{"compound": "ordered BiI0.5Br0.5", "space_group": "C2/m", "method": "r2SCAN+D4", "electron effective mass [m₀]": 0.22}
{"compound": "Pd4Ni2Sn2Ge", "space_group": "Pm", "method": "TPSS", "remark": "doubtful: it includes the strain energy of another functional's geometry", "alloy formation enthalpy from the Amm2 parent compounds Pd4Ni2Ge3 and Pd4Ni2Sn3 [meV/atom]": 30.62}
{"compound": "c-Si", "method": "DFT (r2SCAN)", "compression modulus [GPa]": 97, "observed": "bulk modulus = 97.7 GPa"}
{"compound": "Ga6S7", "space_group": "P3m1", "method": "DFT (PBEsol)", "magnetic moment per atom [Bohr magnetons per atom]": 0.0}
{"compound": "ordered Na0.5Li0.5As", "space_group": "P2_1/c", "method": "hybrid DFT (HSE06)", "calculated minimum direct energy gap [eV]": 1.07}
{"compound": "Na2O", "space_group": "Fm-3m", "system": "at 2.5 GPa", "method": "DFT (PBEsol)", "compression modulus [GPa]": 60, "observed": "Na2O (Fm-3m) at ambient pressure: bulk modulus = 55.6 GPa (synchrotron powder X-ray diffraction in a diamond anvil cell)"}
{"compound": "zinc-blende BeSe", "space_group": "F-43m", "system": "-1.5% uniaxial strain along [111]", "method": "GW (G0W0@PBE)", "calculated band gap Eg [eV]": 3.6, "observed": "unstrained BeSe (adamantine, F-43m): band gap = 4.3 eV (300 K)"}
{"compound": "GaBAs2", "space_group": "R3m", "system": "-1.5% uniaxial strain along [0001]", "method": "DFT (PBEsol)", "remark": "doubtful: the gap is so narrow that the bands may be inverted", "electron effective mass [m₀]": 0.14}